| Compound | Symmetry | System | Theory | Result | experimental value |
|---|---|---|---|---|---|
| ZrF4 | P21/c | - | r2SCAN meta-GGA | calculated band gap 6.3 eV | - |
| NiFeVO₅ | C2/c, No. 15 | - | r2SCAN meta-GGA | lead of parallel spins over the best other order -122 meV per magnetic atom | - |
| CuMnF₄ | C2/m, No. 12 | - | r2SCAN+U | volume 12 Å³ per atom | - |
| cristobalite-type boron arsenate | - | - | HSE06 hybrid DFT | magnetic moment 0.0 μB per atom | - |
| hcp zinc | - | - | LAK | density of states within about 0.4 eV of the Fermi level 0.164 states/eV per atom | - |
| aluminum antimonide | F4̄3m, No. 216 | ε_biax = -1.5% in the (110) plane | GGA-PBE | energy relative to the unstrained cell 4.509 meV/atom; mean in-plane stress, positive in tension -1.593 GPa | - |
| zinc-blende aluminum nitride | - | ε_biax = +1% in the (111) plane | PW91 | lowest optical phonon at the zone centre (negative if imaginary) 619.4 cm⁻¹; mean electronic relative permittivity 4.619; long-wavelength refractive index (mean over directions) 2.149; birefringence (extraordinary less ordinary index) -0.011 | unstrained AlN (P63mc): refractive index 2.1 (infrared); unstrained AlN (zinc blende, F-43m): electronic permittivity 4.2 |
| SrMg₂Sb₂ | P3̄m1, No. 164 | - | r2SCAN+rVV10 | lowest optical vibration at Γ 78 cm⁻¹; highest vibration at Γ, with the longitudinal shift 265 cm⁻¹ | - |
| AlB2-type ScB2 | P6/mmm | - | PET-MAD-S 1.6 (machine-learned potential) | lowest optical phonon at the zone centre (negative if imaginary) 423.0 cm⁻¹ | - |
| thallium hexachlorostannate | Fm3̄m, No. 225 | - | r2SCAN meta-GGA | density 4.88 g/cm³; cohesive energy 2.94 eV/atom | - |
| NaAgIn₄Sn | P4/mmm, No. 123 | - | PBEsol with the coupling to phonons | Sommerfeld coefficient γ 11.61 mJ/(mol K²) | - |
| fluorite-type lanthanum dihydride | - | ε_biax = -1% in the (001) plane | GGA-PBEsol | volume 14 Å³ per atom | unstrained LaH2 (Fm-3m): volume 15.09 Å³/atom (diffraction) |
| α-tin | Fd3̄m, No. 227 | ε_biax = -3% in the (001) plane | r2SCAN meta-GGA | volume 34 Å³ per atom | unstrained Sn (Fd-3m): volume 34.19 Å³/atom (diffraction) |
| cesium telluride | Fm3̄m, No. 225 | - | GGA-PBE | formation energy -1.0 eV per atom | Cs2Te (Pnma): formation enthalpy -361.42 kJ/mol (solution calorimetry) |
| K2PbSnO3 | P21 | - | GGA-PBEsol | density 4.92 g/cm³ | - |
| RbWSbO₆ | Ima2, No. 46 | - | r2SCAN meta-GGA | density 5.93 g/cm³; energy above competing phases -38 meV/atom; cohesive energy 5.23 eV/atom | - |